First-principles data

Formula	Symmetry	Case	Method	Result	measured
cubic ordered Sn0.5Ge0.5	F-43m, cubic	+1.5% (001) biaxial strain	PET-OMAD-S (machine-learned potential)	volume per atom 28.9 Å^3/atom	-
hexagonal Hf6OsAl2	P-62m, hexagonal	-	r2SCAN meta-GGA	formation energy from the elements -0.36 eV atom⁻¹	-
orthorhombic ScNb4B6	Cmmm, orthorhombic	-	r2SCAN meta-GGA	formation energy from the elements -0.86 eV atom⁻¹	-
tetragonal TiGe2O6	P42/mnm, tetragonal	-	HSE06 hybrid DFT	calculated direct band gap 3.27 eV	-
cubic LiHfCoSn	F-43m, cubic	-	r²SCAN+rVV10	volume per atom 14.9 Å^3/atom	-
rhombohedral LaGdI6	R-3, rhombohedral	-	r²SCAN+rVV10	calculated direct band gap 2.33 eV	-
Hf2TiNbN4	Pmmm	-	PET-OMat-S (machine-learned potential)	G_H 130.9 GPa; E_VRH 339.0 GPa; Hill-averaged Poisson ratio 0.295; isotropic aggregate V_P 6.570 km/s; S-wave velocity of the polycrystalline material 3.545 km/s; Debye temperature from elastic constants 529.2 K	-
NiAlBO4	Pnma	-	r²SCAN+U	volume per atom 8.6 Å^3/atom	-
hexagonal Pt2Si	P63/mmc, hexagonal	at a pressure of 3 GPa	DFT (PBEsol)	density of states within about 0.2 eV of the Fermi energy 0.414 states/eV per atom	-
tetragonal La3Co2N3	I4/mmm, tetragonal	-	r2SCAN meta-GGA	formation energy from the elements -1.04 eV atom⁻¹	-
antifluorite Li2O	-	at a pressure of 4 GPa	RPBE	volume per atom 8.3 Å^3/atom	Li2O (Fm-3m) at ambient pressure: volume = 8.26 Å³/atom (diffraction)
Mg2Si	Fm-3m	-	DFT-LDA	volume per atom 20.5 Å^3/atom	volume = 21.22 Å³/atom (diffraction)
tetragonal KCrO2	I-42d, tetragonal	-	HSE06 hybrid DFT	calculated direct band gap 1.97 eV	-
monoclinic B2PN	Cm, monoclinic	-	DFT (PBEsol)	N–neighbour distance averaged over the 4 closest atoms 1.675 Å; P–neighbour distance averaged over the 4 closest atoms 1.890 Å	-
strontianite (SrCO3)	-	-	r2SCAN meta-GGA	ρ 3.80 g/cc; energy above the convex hull of competing phases -455 meV/atom; cohesive energy E_c 6.05 eV atom⁻¹	density = 3.78 g/cm³ (strontianite, given as specific gravity)
cubic ZrAs	Fm-3m, cubic	-	r2SCAN meta-GGA	formation energy from the elements -1.27 eV atom⁻¹	-
rhombohedral Ba3CaMg2B3O9F3	R3, rhombohedral	-	DFT (PBE)	volume per atom 14.5 Å^3/atom	-
rhombohedral CdHgSeTe	R3m, rhombohedral	-	PET-OMAD-S (machine-learned potential)	lowest optical-branch frequency at the BZ center (negative for an imaginary mode) 18.22 cm-1	-
trigonal CdInS2Cl	P3m1, trigonal	-	rev-vdW-DF2	formation energy from the elements -0.79 eV atom⁻¹	-
tetragonal Cu4TiS4	I-42m, tetragonal	nonmagnetic calculation	r2SCAN meta-GGA	rigidity modulus 40 GPa; Young modulus 103 GPa	-
tetragonal SrMgBi2	P4/nmm, tetragonal	-	r2SCAN meta-GGA	energy above the convex hull of competing phases 17 meV/atom; total density of states (TDOS) at E_F 0.24 per eV per atom	-
orthorhombic Mg2IrH3	Cmmm, orthorhombic	-	r2SCAN meta-GGA	volume per atom 11.1 Å^3/atom	-
SnGeSe2	R3m	-	r2SCAN meta-GGA	formation energy from the elements -0.28 eV atom⁻¹	-
monoclinic Cs3CoO4	C2/m, monoclinic	-	r²SCAN+U	ρ 4.51 g/cc	-